First-principles data

HSE06 + spin-orbit coupling gives conduction electrons in pekovite (SrSi2B2O8) a max. power factor/τ (T = 300 K) of 3.0 ×10¹⁰ W/(m K² s), a max. power factor/τ (T = 600 K) of 8.2 ×10¹⁰ W/(m K² s) and a max. power factor/τ (T = 900 K) of 15 ×10¹⁰ W/(m K² s).
r2SCAN meta-GGA gives Ca2Pt2Cu [C2/c] an average Bader charge of Ca of 1.38 e, an average Bader charge of Pt of -1.28 e and an average Bader charge of Cu of -0.19 e.
r2SCAN meta-GGA gives CaLa2IrO6 [C2/m] a Js of 0.00 T and a magnetic energy difference ΔE = E_other − EFM (lowest-energy other order) of -5 meV per magnetic atom.
r2SCAN + spin-orbit coupling predicts that holes in the valence band of C2H6KN4O4P [Fdd2] (remark: The holes are so heavy that they may hop rather than move in bands, which the calculation assumes) has a max. power factor/τ (T = 300 K) of 4.8 ×10¹⁰ W/(m K² s), a max. power factor/τ (T = 600 K) of 3.7 ×10¹⁰ W/(m K² s) and a max. power factor/τ (T = 900 K) of 3.5 ×10¹⁰ W/(m K² s).
GGA-PBEsol predicts that MgZn2O3 [P31m] has a computed E_gap of 1.4 eV. As measured, MgZn2O3 (alloy, P63mc) has a band gap of 3.99 eV (film, optical transmission).
GGA-PBEsol gives Ru6Cd5P [Immm] (remark: without LO-TO splitting) a highest optical phonon frequency at Γ of 397 1/cm.
HSE06 hybrid DFT predicts that Ra2LaWO6 [R-3m] has a computed E_gap of 0.9 eV.
r2SCAN+rVV10 predicts that Cs2NaLaCl6 [C2/m] has a convex hull distance ΔE_hull of 16 meV per atom, an E_coh of 4.01 eV per atom and a crystallographic density Dx of 3.30 g/cm3. Measurements on Cs2NaLaCl6 (elpasolite, Fm-3m) find a density of 3.26 g/cm³ (single crystal, Ce-doped).